Formula; Space group; Theory; Formation energy per atom [eV/atom]; observed
ordered Ti3Mo0.5W0.5Co2; I4/mmm, no. 139; PET-OMat-S (machine-learned potential); -0.3; -
cubic antiperovskite Sr3GeO; Pm-3m, no. 221; r2SCAN; -1.6; -
ilmenite TiMgO3; -; rev-vdW-DF2; -3.2; formation enthalpy = -1570 kJ/mol (298 K, Kubaschewski's thermochemical tables)
Ru2Ta2Y; I4/mmm, no. 139; r2SCAN; -0.3; -